{"compound": "Cs₃BrI₂ (110)", "space_group": "No. 123", "system": "6.3 Å film", "method": "HSE06@PBE", "surface electron affinity [eV]": 1.21}
{"compound": "KInTe₂", "space_group": "No. 140", "system": "temperature: 300", "method": "self-consistent phonons (a learned potential corrected by r2SCAN+rVV10, on DFT's structure as the potential relaxed it when warm)", "minimum static SCPH frequency in the supercell at 300 K with a machine-learned potential corrected to r2SCAN [cm-1]": 26, "static-limit frequency of the lowest-lying mode that doubles the unit cell, from SCPH at 300 K with a machine-learned potential corrected to the r2SCAN level [cm-1]": 32, "lowest static optical phonon frequency at Γ (SCPH, r²SCAN-corrected potential, 300 K) [cm-1]": 51, "σ^A (300 K, SCPH, r²SCAN+rVV10-corrected ML potential)": 0.23, "equilibrium volume at 300 K (SCPH, r2SCAN-corrected MLIP) [Å3/atom]": 34.66, "vibrational free energy at 300 K from SCPH with an r2SCAN-corrected potential [meV per atom]": -64.2, "experiment": "volume 33.53 Å³/atom (diffraction)"}
{"compound": "LaLuO2S", "space_group": "P3m1", "method": "DFT-PBE", "remark": "doubtful", "static εr": 14.9}
{"compound": "ScSbTe₃", "system": "two-dimensional crystal, two layers, turned 180°, Te over Te", "method": "PBE+D3(BJ)", "bilayer E_bind per unit area [J m⁻²]": 0.265}
{"compound": "Zr2TiCu3", "space_group": "P63/mmc", "method": "DFT-r2SCAN", "calculated density [g cm⁻³]": 7.29}
{"compound": "barium hexafluorostannate", "space_group": "No. 148", "system": "temperature: 300", "method": "Boltzmann equation in PET-MAD, on a structure that the potential relaxed and DFT didn't", "isotropic average of the lattice thermal conductivity κl at 300 K from MLP-based BTE calculations [W/m·K]": 1.87, "phonon thermal conductivity in the direction of highest conductivity at 300 K from Boltzmann transport calculations with an ML potential [W/m·K]": 2.36, "phonon thermal conductivity κph in the direction where it is lowest, from the Boltzmann equation with an ML potential at 300 K [W/m·K]": 1.63, "highest-to-lowest directional ratio of lattice thermal conductivity κl at 300 K obtained by solving the BTE with a machine learning potential (MLP)": 1.45, "Tr(κL)/3 of the isotope-pure crystal at 300 K from the phonon Boltzmann equation with an ML interatomic potential [W/m·K]": 1.88, "phonon ⟨Γ/ω⟩ at 300 K (MLIP, BTE) [%]": 3.7}
{"compound": "B2 IrAl", "space_group": "Pm-3m", "system": "at 5 GPa", "method": "MS2", "calculated electronic band gap [eV]": 0.00}
{"compound": "rocksalt ThGe", "method": "DFT-r2SCAN", "calculated density [g cm⁻³]": 8.95, "cohesive energy [eV atom⁻¹]": 5.82, "density of states at the Fermi level [per eV per atom]": 0.235, "experiment": "density 9.15 g/cm³ (NaCl type, pycnometry)"}
{"compound": "ZnGe₅As₂", "space_group": "No. 3", "method": "r2SCAN+rVV10", "total magnetic moment per atom [Bohr magnetons per atom]": 0.00}
{"compound": "ScOsO₄", "space_group": "No. 13", "method": "DFT-r2SCAN", "total magnetic moment per atom [Bohr magnetons per atom]": 0.00}
{"compound": "disodium hydrogen phosphate", "space_group": "No. 31", "method": "PBEsol, for one domain at 0 K", "abs(d33) [pC/N]": 10.3}
{"compound": "Cd5Te4Cl2", "space_group": "P-4m2", "method": "r2SCAN+rVV10", "electron density-of-states effective mass [mₑ]": 0.12, "lightest principal electron mass [mₑ]": 0.13, "electron effective mass in the heaviest direction [mₑ]": 0.13, "energy of the next band above the CBM at the same k-point, relative to the CBM [eV]": 1.71, "DOS effective mass md* for holes [mₑ]": 2.47, "minimum eigenvalue of the hole effective-mass tensor [mₑ]": 0.46}
{"compound": "MgZn2O3", "space_group": "P3m1", "method": "HSE06@PBE", "calculated electronic band gap [eV]": 3.09, "experiment": "MgZn2O3 (alloy, P63mc): band gap 3.99 eV (film, optical transmission)"}
{"compound": "rutile SnO2", "space_group": "P42/mnm", "system": "+1% uniaxial strain along [001]", "method": "DFT-PBEsol", "mean atomic volume [Å3/atom]": 12.2, "experiment": "unstrained SnO2 (P42/mnm): volume 11.92 Å³/atom (diffraction)"}
{"compound": "MgOs₂Si₂", "space_group": "No. 139", "method": "DFT-r2SCAN", "calculated density [g cm⁻³]": 9.65, "cohesive energy [eV atom⁻¹]": 5.75, "density of states at the Fermi level [per eV per atom]": 0.267}
{"compound": "Ca₄FeO₅", "space_group": "No. 12", "method": "PBE+U", "maximum atomic magnetic moment μ_max [μB]": 3.44, "spontaneous magnetization [T]": 0.00, "ferromagnetic stabilization energy relative to the lowest competing magnetic order [meV per magnetic atom]": -16}
{"compound": "NaInSe2", "space_group": "R-3m", "method": "HSE06 with spin-orbit coupling", "difference between the direct and fundamental band gaps (HSE06+SOC) [eV]": 0.22, "spin–orbit lowering of the HSE06 gap Eg [eV]": 0.05}
{"compound": "K₂WF₇", "space_group": "No. 4", "system": "element: K", "method": "r2SCAN+U", "mean binding energy of potassium atoms occupying interstitial voids [eV atom⁻¹]": 3.10, "average K intercalation voltage [V]": 3.10, "volumetric swelling on potassium uptake [%]": -3.1, "number of K atoms inserted per formula unit": 1, "energy above competing phases after full K insertion [meV per atom]": -48}
{"compound": "Zr₃As₂", "space_group": "No. 62", "method": "DFT-r2SCAN", "mean atomic volume [Å3/atom]": 20.2}
{"compound": "calcite-type cadmium carbonate", "method": "DFT-PBEsol", "calculated direct gap Eg,dir [eV]": 3.694}
{"compound": "Ge2STe", "space_group": "R3m", "system": "+1.5% biaxial strain in the (0001) plane, other dimensions held", "method": "rev-vdW-DF2", "calculated direct gap Eg,dir [eV]": 0.680}
{"compound": "InGaSe₂", "space_group": "No. 160", "system": "two-dimensional crystal, 2 layers", "method": "PET-OMAD-S+D3(BJ) (machine-learned potential)", "cleavage energy Ecl [J m⁻²]": 0.50}
{"compound": "TlNbWO₆", "space_group": "No. 46", "method": "DFT-HSE06", "calculated smallest direct gap [eV]": 4.35}
{"compound": "LiSr2Mg3", "space_group": "P63/mmc", "method": "DFT-r2SCAN", "calculated density [g cm⁻³]": 2.24, "energy relative to competing phases [meV per atom]": 7, "cohesive energy [eV atom⁻¹]": 1.79, "density of states at the Fermi level [per eV per atom]": 0.70}